According to DFT-r2SCAN, CuNb3O8 (space group P2_1/c) has a low-frequency dielectric constant of 41.
According to r²SCAN+U, Mn3FeCr2(PO4)6 (space group P1) has a bulk modulus divided by modulus of rigidity of 2.90, a longitudinal sound velocity v_L of 7.91 km s⁻¹, a speed of sound (transverse waves) of 3.84 km s⁻¹, a Debye-averaged speed of sound of 4.32 km s⁻¹, a T_Debye of 566 K and a minimum lattice thermal conductivity κ_min of 1.7 W/(m K).
At the DFT-r2SCAN level, LiCaVO4 (space group Cmcm) (at 300 K) shows a lattice heat conductivity of 5.4 W/(m K), a k_L (no isotope scattering) of 5.4 W/(m K), a lattice thermal conductivity at a grain size of 100 nm of 4.2 W/(m K), a lattice heat diffusivity of 2.2 mm²/s, a ρc_v of 2.43 MJ/(m³ K) and an anharmonic phonon linewidth as a percentage of phonon frequency (weighted by heat capacity) of 3.8.
According to DFT-r2SCAN, Na2PtH4 (space group I4/mmm) has a largest ω_LO among the polar modes of 1818 cm^-1.
At the r²SCAN+rVV10 level, CsGdZnTe3 (space group Cmcm) shows a splitting between the top valence band and the next same-spin band of 0.09 eV.
According to r²SCAN+U and HSE06, Ba2Fe3O8 (space group P-1) has a largest ω_LO among the polar modes of 723 cm^-1.
At the r²SCAN+rVV10 shifted to the HSE06 gap level, SrBi3O4I3 (space group I4mm) shows a static refractive index n(0) of 2.53, an electronic part of the relative permittivity (ε_el) of 6.41, an index of refraction at 589 nm of 2.78, a long-wavelength birefringence of 0.177, a birefringence Δn at 589 nm of 0.141 and a direct absorption onset at α = 1 μm⁻¹ of 2.16 eV.
According to r²SCAN+rVV10 with HSE06 band edges, a selenium-site vacancy in Sr2Ge2Se5 (space group P2_1/c) (site 4e at 0.1 0.09 0.94) (remark: further charges may be stable) has a number of unpaired electrons in the +2 charge state of 0.00, a number of unpaired electrons in the +1 charge state of 1, a number of unpaired electrons in the 0 charge state of 0.00 and a number of unpaired electrons in the -2 charge state of 0.00.
According to DFT-r2SCAN, CoFeTi4S8 (space group P-1) has a first-neighbor distance r(Co–S) of 2.38 angstrom, a first-neighbor distance r(Fe–S) of 2.40 angstrom and a first-neighbor distance r(Ti–S) of 2.41 angstrom.
According to DFT-r2SCAN, La2Pt4ZnSi3 (space group P-4m2) has a shear modulus G of 38.9 GPa, a Young's modulus of 107 GPa, a Poisson's ratio ν of 0.38, a ρ of 10.8 g/cm^3, a B of 147 GPa and a universal anisotropy index A^U of 3.1.
According to DFT-r2SCAN, Li2CdSnS4 (space group Pmn2_1) has a powder SHG coefficient of 5.78 pm/V, a maximum SHG coefficient d for parallel pump and harmonic polarizations of 11.7 pm/V and a Miller δ of 0.126 pm/V.
At the r²SCAN+rVV10 shifted to the HSE06 gap level, CsPdHBr6 (space group P-1) shows a calculated absorption threshold measured from the band-gap energy of 0.18 eV, a direct absorption onset at α = 10 μm⁻¹ of 1.54 eV, an α at 589 nm (direct transitions only) of 37 per μm and a theoretical maximum power conversion efficiency of a 0.5 μm thick solar cell from direct absorption of 27.1 %.
According to r²SCAN+U, cubic perovskite strontium nickelate has a nickel 3d occupation number per atom of 8.0, a band center ε_3d − E_F of occupied Ni states of -3.70 eV, an oxygen 2p occupation number per atom of 5.0 and a band center ε_2p − E_F of occupied O states of -2.29 eV.
According to r²SCAN+rVV10, beta-GaSe (space group P63/mmc) has a lattice thermal conductivity along the a axis at room temperature from the Boltzmann transport equation with r2SCAN of 26.56 W/(m K), a lattice thermal conductivity along the b axis at room temperature (BTE, r2SCAN) of 26.56 W/(m K), a κ_L,c(300 K) from DFT (r2SCAN) + phonon BTE of 1.76 W/(m K), a Λ at κ_cum/κ_L = 0.5 (r2SCAN phonon BTE, 300 K) of 136.3 nm, a r2SCAN-BTE orientationally averaged lattice thermal conductivity at room temperature in the isotopically pure limit of 19.26 W/(m K) and a τ_4ph⁻¹/τ_tot⁻¹ for heat-carrying modes (r2SCAN-BTE, T = 300 K) of 9.7 %. Experimentally, GaSe (P-6m2) has a thermal conductivity of 2 W/(m K) (single crystal, along c, 300 K, read from curves of Guseinov & Rasulov 1966). Experimentally, GaSe (phase not stated) has a thermal conductivity of 9 W/(m K) (in the basal plane).
According to DFT-r2SCAN, Ba2ZnMoN4 (space group Pmmn) has a m_e* of 0.76 m0.
At the DFT-r2SCAN level, Cs5NiPt3 (space group P-62m) (remark: the magnetic order is undecided) shows a highest magnetic moment on any atom of 0.88 Bohr magnetons, a μ_0M_s of 0.00 T and an energy by which FM order is favored over the best competing order of -0.7 meV per magnetic atom.
According to r²SCAN with HSE06 band edges, a silicon-site vacancy in 27R-silicon carbide (site 3a at 0 0 0.44) has a PL FWHM (300 K, electron capture, initial charge +2) of 0.43 eV.
According to DFT-r2SCAN, Sc13Ru7IrPt6Si (space group P1) has an incompressibility of 165 GPa.
According to DFT-r2SCAN, Sr2BN2I (space group P21/m) (at 600 K) has a cubic anharmonicity of the forces at classical thermal amplitudes as a percentage of the harmonic term of 25.
According to DFT-r2SCAN, CsNaTiF6 (space group Pbcm) has a formation energy from the elements of -3.5 eV/atom.
At the DFT-r2SCAN level, Na6CdF8 (space group Fm-3m) shows an E_above_hull of 29 meV per atom, a cohesive energy of 3.80 eV/atom and a ρ of 3.31 g/cm^3.
At the r²SCAN+rVV10 level, the SnF3(100)/Si(100) interface shows a smallest cross-interface atomic separation of 1.65 angstrom.
According to r²SCAN+U, spinel ZnFe2O4 (space group Fd-3m) has a ρ of 5.31 g/cm^3 and an energy relative to competing phases of 0 meV per atom. In the lab, it shows a density of 5.33 g/cm³ (spinel, X-ray density).
According to r²SCAN+rVV10, Sr2GaSbAs (space group P21/m) has a N(E_F) with SOC of 0.43 per eV per atom.
At the GW (G0W0 from r²SCAN) level, ordered MgTe0.5Se0.5 (space group R3m) shows a calculated smallest direct band-gap energy E_g,dir of 3.54 eV, a quasiparticle weight at the valence band maximum of 0.79, a quasiparticle weight at the conduction band minimum of 0.82, a calculated band gap with SOC of 3.28 eV and a calculated direct band gap with SOC of 3.28 eV.
According to DFT-r2SCAN, Ba3InAlGe2 (space group Imm2) has an In-site V_zz of -6.14 ×10²¹ V/m², a η_Q(In) of 0.21, a magnitude of C_Q(In) of 115 MHz, a highest NQR transition frequency for In of 19.0 MHz, an Al-site V_zz of -0.38 ×10²¹ V/m² and a η_Q(Al) of 0.81.
At the r²SCAN+rVV10 level, amorphous Hf0.59Ti0.24Ta0.17O2.085 (remark: a learned potential made the glass) shows a mass density of 7.99 g/cm^3.
At the DFT-r2SCAN level, Y2FeNiAl4 (space group Amm2) shows an incompressibility of 90 GPa.
At the r²SCAN+U level, Sr3CoIrO6 (space group C2/c) shows a Sr root mean square displacement (1D RMSD) at 298 K of 0.077 angstrom, a Co root mean square displacement (1D RMSD) at 298 K of 0.094 angstrom, an Ir root mean square displacement (1D RMSD) at 298 K of 0.058 angstrom and an O root mean square displacement (1D RMSD) at 298 K of 0.089 angstrom.
At the r²SCAN+U level, ZnNiScO4 (space group C2/c) shows a Zn root mean square displacement (1D RMSD) at 298 K of 0.076 angstrom, a Ni root mean square displacement (1D RMSD) at 298 K of 0.061 angstrom, a Sc root mean square displacement (1D RMSD) at 298 K of 0.070 angstrom and an O root mean square displacement (1D RMSD) at 298 K of 0.073 angstrom.
According to DFT-r2SCAN, Ti4PtC2 (space group Cmcm) has an unscreened intraband plasma energy of 3.53 eV, an unscreened plasma energy (minimum over polarisation directions) of 1.93 eV, an energy of the lowest plasmon mode of 13.13 eV, an opaque-surface solar absorptance α_sol of 44 %, a T_lum (film thickness 10 nm) of 29 % and a hyperbolic window width of 0.00 eV.
At the r²SCAN+rVV10 shifted to the HSE06 gap level, RbIn2PuI6 (space group R3) shows a static refractive index n(0) of 2.06, an electronic part of the relative permittivity (ε_el) of 4.25, an index of refraction at 589 nm of 2.26, a long-wavelength birefringence of 0.038, a birefringence Δn at 589 nm of 0.170 and a direct absorption onset at α = 1 μm⁻¹ of 2.09 eV.